DFT results

In experiments on MoB2 (P6/mmm) at ambient pressure, the volume is 8.36 Å³/atom (diffraction). PET-MAD-S 1.6 (machine-learned potential) predicts that alpha-MoB2 in P6/mmm (at 4 GPa) has a volume of 8.6 A^3/atom.

r2SCAN gives Na(NH3)BH4 in Cc, #9 a crystallographic density Dx of 0.90 g/cm^3, a signed distance to the hull of all other phases (positive above) of 13 meV/atom and a cohesive energy of the solid of 3.19 eV atom⁻¹.

r2SCAN gives Mg2Pd5Hg2Zn in P4/mmm, #123 a formation energy from the elements of -0.50 eV atom⁻¹.

r2SCAN+rVV10 gives Ti2PbC MAX phase a spectral bandwidth of optical hyperbolicity of 0.00 eV, a C* value in CIELAB colour space of 4, a CIE 1976 lightness (L*) of 75, a CIELAB a* of 2, a CIELAB yellow-blue coordinate b* of 3 and a plasma energy (minimum over polarisation directions) of 2.74 eV.

In the lab, MgH2 (P42/mnm) at ambient pressure shows a volume of 10.27 Å³/atom (diffraction). MACE-MPA-0+D3(BJ) (machine-learned potential) gives α-MgH2 in P42/mnm (at 2.5 GPa) a volume of 9.3 A^3/atom.

When CaCd2Sb2 (P-3m1) is measured, the volume is 28.44 Å³/atom (diffraction). r2SCAN+rVV10 gives CaCd2Sb2 in P-3m1, #164 a volume of 28.4 A^3/atom.

PBEsol gives GaAlN2 in R3m (+1.6% biaxial strain in the (0001) plane) a volume of 11.2 A^3/atom.

r2SCAN predicts that Hg2SeTe in P3m1, #156 has a calculated E_gap of 0.00 eV.